Simulation summary

Within r²SCAN+U, the (100) NiP4O11 surface (#14) (terminated by O over P) is found to have an O surface-atom displacement along the outward normal, referenced to the slab center of 0.07 angstrom.
Mg3Sb2 (#43) was studied in r²SCAN+rVV10, where its atomic volume equals 28.6 Å3/atom. When Mg3Sb2 (P-3m1) is measured, the volume is 26.18 Å³/atom (diffraction).
Within r2SCAN, GaNiFe2 (#139) is found to have an unscreened free-carrier plasma energy ħω_p of 6.11 eV, a minimum Drude plasma frequency over polarization directions of 6.00 eV, an energy of the lowest-lying plasmon of 17.85 eV, a LSPR quality factor −ε′/ε″ (λ = 633 nm) of 0.39, a solar absorptivity of the opaque material of 36 % and a light transmittance τ_v of a 10 nm layer of 28 %.
Mg5SbZn3S9 (#1) (middle pair) was studied in HSE06, where its cell length a equals 8.742 angstrom, its b equals 8.869 angstrom, its cell parameter along the c axis equals 11.45 angstrom and its minimum Sb–Sb separation equals 4.684 angstrom.
Within r2SCAN, GaIr3 (#44) is found to have an orbital-resolved DOS at E_F for Ir 5d (eV⁻¹ per Ir atom) of 0.89, an orbital-resolved DOS at E_F for Ga 4s (eV⁻¹ per Ga atom) of 0.14 and an orbital-resolved DOS at E_F for Ga 4p (eV⁻¹ per Ga atom) of 0.14.
Within r2SCAN, SrSiN2 (#64) is found to have an energy separation between the two highest valence bands of 0.12 eV.
Within r2SCAN, NbCa2O3N (#36) (at 300 K) is found to have a lattice contribution to the thermal conductivity parallel to a of 6.9 W m⁻¹ K⁻¹, a b-axis lattice thermal conductivity of 7.5 W m⁻¹ K⁻¹ and a c-axis phonon thermal conductivity k_ph of 8.8 W m⁻¹ K⁻¹.
Within r²SCAN+rVV10, Ti(10-10) [P63/mmc]/BaSiO3(001) [P212121] is found to have a minimum distance across the interface d_min of 2.08 angstrom and a dipole-induced potential shift at the interface of 3.43 eV.
C4H16Br3CeO4 (#2) was studied in r²SCAN+rVV10, where its atomic volume equals 11.8 Å3/atom.
Within r²SCAN+rVV10, Ba4SbI3 (#13) is found to have an orbital-resolved DOS at E_F for Ba 5d (eV⁻¹ per Ba atom) of 0.84, an orbital-resolved DOS at E_F for Sb 5s (eV⁻¹ per Sb atom) of 0.002, an orbital-resolved DOS at E_F for Sb 5p (eV⁻¹ per Sb atom) of 0.084 and an orbital-resolved DOS at E_F for I 5p (eV⁻¹ per I atom) of 0.041.
Al5PtIrLa (#44) was studied in r2SCAN, where its elastic tensor component C44 equals 47.8 GPa, its elastic tensor component C55 equals 53.4 GPa and its elastic tensor component C66 equals 74.2 GPa.
Within HSE06+BSE, Ge (P43212) is found to have a median optical transition energy of 2.471 eV.
Within HSE06, Ta2Nb2Ir (Fmmm) is found to have an atomic volume of 17.1 Å3/atom.
Within HSE06, CaBePH (P4/nmm) is found to have a computed minimum direct energy gap of 1.83 eV, a ρ_calc of 2.40 g/cm³ and an E_compound − E_competing phases of 66 meV atom⁻¹.
Within HSE06, Ba2CN2Cl2 (#12) is found to have a computed band gap E_g of 5.13 eV.
Fe5CoTe6 (R-3) was studied in PBEsol (remark: doubtful), where its incompressibility equals 104 GPa.
M'-TaYO4 was studied in r2SCAN, where its vibrational contribution to the free energy at 50 K equals 68 meV atom⁻¹, its vibrational contribution to the free energy at 100 K equals 67 meV atom⁻¹, its vibrational contribution to the free energy at 200 K equals 58 meV atom⁻¹, its vibrational contribution to the free energy at 298 K equals 42 meV atom⁻¹, its vibrational contribution to the free energy at 600 K equals -43 meV atom⁻¹ and its vibrational contribution to the free energy at 1000 K equals -211 meV atom⁻¹.
Within r2SCAN, Cu2C2N2SeO (P3m1) is found to have an atomic volume of 17.1 Å3/atom.
Si substituting for C in W2Cr2CN3 (P-6m2) (1 in 4) was studied in MS0, where its substitutional energy equals 1.01 eV.
WRh2O6 (#136) was studied in HSE06 + spin-orbit coupling, where its largest eigenvalue of the hole effective mass tensor equals 2.7 m_e, its m*_DOS,h equals 5.5 m_e and its effective density of states in the valence band at 300 K equals 3.3e+20 per cm³.
the KF(100) [Fm-3m]/HgCdTe2(100) [P-4m2] [zincblende (110)] interface was studied in r²SCAN+rVV10 with HSE06 band edges, where its valence-band edge of KF above that of HgCdTe2 equals -3.99 eV and its conduction-band edge of KF above that of HgCdTe2 equals 3.98 eV.
Within r²SCAN+U+rVV10, CdVCl4 (C2/m) is found to have a conduction-band effective mass of 0.48 m_e.
Within r2SCAN, Ba3InCl3F6 (P63/m) is found to have a phonon cut-off frequency ν_max of 460 cm⁻¹, an average phonon frequency ⟨ω⟩ of 190 cm⁻¹, a Debye temperature θ_D from the average phonon frequency of 364 K, a maximum phonon gap width Δω_max of 51 cm⁻¹, a zero-point energy (ZPE) of 35.3 meV atom⁻¹ and a specific heat at constant volume at 298 K of 0.398 J g⁻¹ K⁻¹.
orthorhombic Bi2SiO5 (#36) was studied in r2SCAN, where its high-frequency dielectric constant ε_∞ equals 4.60.
Within r2SCAN, NpRa2N3 (#67) is found to have a distance between the nearest neptunium and nitrogen atoms of 1.96 angstrom and a distance between the nearest radium and nitrogen atoms of 2.96 angstrom.
AlMgY3S7 (#173) was studied in r2SCAN, where its 1D u_rms(Y) at 298 K equals 0.091 angstrom, its 1D u_rms(Mg) at 298 K equals 0.088 angstrom, its 1D u_rms(Al) at 298 K equals 0.087 angstrom and its 1D u_rms(S) at 298 K equals 0.087 angstrom.
Within PBEsol, Ru2PtAl3 (Cmmm) (at 1.5 GPa) (remark: without LO-TO splitting) is found to have a highest phonon wavenumber at q = 0 (without LO–TO splitting) of 357 cm⁻¹.
Within r2SCAN, CuSc2Sb4 (#115) is found to have a λ_dip (reflectance) of 570 nm and a reflectivity at the dip of 52 %.
Al2Te2O7 (#15) was studied in r2SCAN, where its E above hull equals 93 meV atom⁻¹, its cohesive energy of the solid equals 4.87 eV per atom, its ρ_calc equals 4.47 g/cm³ and its ΔH_f (incl. SOC) equals -1.987 eV per atom.
Within r²SCAN+D3, Zr2Co (I4/mcm) is found to have a spin contribution to the Zr magnetic moment of 0.00 μB and a spin contribution to the Co magnetic moment of 0.78 μB.
Within r2SCAN, ordered In0.5Ga0.25Al0.25As (#82) is found to have a min. optical phonon freq. at Γ (imag. as negative) of 65.89 cm⁻¹, an average lattice thermal conductivity at 300 K of 17.60 W m⁻¹ K⁻¹, a κ_L perpendicular to c at 300 K of 18.04 W m⁻¹ K⁻¹, a κ_ph ∥ c at 300 K of 16.72 W m⁻¹ K⁻¹ and an average κ_L at 300 K (isotopically pure) of 17.66 W m⁻¹ K⁻¹.
HfCuCsTe2Se (#11) was studied in r²SCAN+rVV10, where its E above hull equals 0.0 meV atom⁻¹, its cohesive energy of the solid equals 4.30 eV per atom, its ρ_calc equals 6.51 g/cm³ and its ΔH_f (incl. SOC) equals -1.072 eV per atom.